Calculated properties

GaNi (space group P2₁3, No. 198)
functional: r2SCAN
formation energy: -0.40 eV per atom
experimental value: GaNi (Pm-3m): formation enthalpy -89.81 kJ/mol (powder, 298 K, direct synthesis calorimetry)

ordered Bi₂Se₀.₅Te₂.₅, nanosheet, uniaxially strained by -1% along a shortest lattice vector
functional: PBEsol+D3
computed smallest direct gap: 1.209 eV

Hg2(OH)F3·H2O (space group Pm)
functional: r²SCAN+D4
formation energy: -1.20 eV per atom

Li₆GeCN₂ (space group Imm2, No. 44)
functional: r²SCAN+rVV10
density: 2.83 g/cm³
energy above competing phases: 316 meV/atom
cohesive energy: 3.35 eV/atom